Simulation summary

Ca4Bi2O in I4/mmm; LDA (remark: doubtful: it includes the strain energy of another functional's geometry); formation energy from the elements -1.77 eV/atom
zinc platinocyanide (ZnPt(CN)4) in Pccm, No. 49; r²SCAN; calculated E_g^dir 4.21 eV
indium(II) sulfide (InS), atomically thin sheet, parallel-stacked bilayer, S on top of S; HSE; calculated minimum direct band gap 2.449 eV
body-centered cubic wolfram, (111) in-plane biaxial strain of +1%; GGA-PBE; resistivity–mean free path product in the basal plane 8.376 10⁻¹⁶ Ω m²; ρλ product along [001] 8.195 10⁻¹⁶ Ω m²
BaRh2Al2 in I4/mmm, No. 139; GGA-PBE; magnetic moment 0.00 μB/atom
Pd2SeSCl2 in Cm, No. 8; r2SCAN+rVV10; formation energy from the elements -0.52 eV/atom
TlRaO2Br in Cmcm, No. 63; r2SCAN+rVV10; density 7.24 g/cc; E_coh per atom 3.92 eV/atom
fluorite-type strontium dichloride; LDA; calculated VBM–CBM gap 5.34 eV [lab value: band gap 7.5 eV (Cl K and L2)]
SrPu2O6 in P3_112, No. 151; r²SCAN; formation energy from the elements -3.13 eV/atom
MgZnO2 in P-6m2, +2% uniaxial strain along [1-100]; GGA-PBEsol; G_Hill 51.90 GPa; Hill-averaged Young's modulus 138.7 GPa; E(ε) − E(0) 1.222 meV per atom; uniaxial stress σ (positive in tension) 1.983 GPa; Poisson's ratio from the Hill-averaged bulk and shear moduli 0.336
Sr2PbO4-type dicadmium stannate; a calculation of effective masses (r2SCAN on HSE06's structure, without spin-orbit coupling); average effective mass of holes 2.98 mₑ; conduction-band density of states effective mass 0.18 mₑ; effective electron mass m_n* in the direction of lowest mass 0.18 mₑ; effective electron mass m_n* in the direction of largest mass 0.20 mₑ; splitting between the lowest and next conduction bands at the conduction band minimum 3.23 eV; valence-band DOS effective mass 8.14 mₑ [lab value: Cd2SnO4 (Fd-3m): electron mass 0.22 m_e (film, method of four coefficients)]
Ta2WCN2 in P3m1, No. 156; optB88-vdW; calculated VBM–CBM gap 0.00 eV
fluorite-type PtGa2 in Fm-3m, No. 225, (110) in-plane biaxial strain of -2%; GGA-PBEsol; V/N 17.0 Å³/atom [lab value: unstrained PtGa2 (Fm-3m): volume 17.21 Å³/atom (diffraction)]
AlGaAsSb on +1%-strained Ga3InAs4 (cation first, with Te–Zn pairs); GGA-PBEsol; absolute value of the barrier strain 1.30 %
LiCa2Ga in Fm-3m, No. 225; r²SCAN; density 2.49 g/cc; decomposition energy ΔE_d (compound minus competing phases) -3 meV per atom; E_coh per atom 2.45 eV/atom; density of states at the Fermi level 0.55 per eV per atom
TaNbAl6 in C2/m, No. 12; PET-OMat-S (machine-learned potential); lowest q = 0 optical phonon frequency ν_opt (minus sign if imaginary) 133.9 1/cm
KMnVO4 in P2_1/c, No. 14; r2SCAN+U; calculated VBM–CBM gap 3.08 eV
SrZn(CN2)2 in Cmc2_1, No. 36; r²SCAN; V/N 14.3 Å³/atom
Mo2S3Se in Pm, sheet, 2 layers; SevenNet-l3i5+D3(BJ) (machine-learned potential); cleavage energy 0.55 J m-2
Rb3NiF6 in I4/m, No. 87; r2SCAN+U; formation energy from the elements -2.62 eV/atom
B1 silver monochloride, sulfur substituting for chlorine (S(Cl)), 1/16 substitution; GFN1-xTB (tight binding); calculated width of the largest electronic gap close to E_F 1.476 eV; calculated ε(lowest unoccupied) − ε(highest occupied) 0.000 eV [lab value: undoped AgCl (Fm-3m): band gap 3.25 eV]
FeAs2 in I4/mcm; r²SCAN; formation energy from the elements 0.15 eV/atom [lab value: FeAs2 (orthorhombic, Pnnm): formation enthalpy -0.152 eV/atom]
Re3Ir5 in Pmm2, No. 25; LDA; V/N 14.0 Å³/atom
Ag2PtI6 in P-31m, No. 162; r2SCAN+D4; density 6.14 g/cc; decomposition energy ΔE_d (compound minus competing phases) 6 meV per atom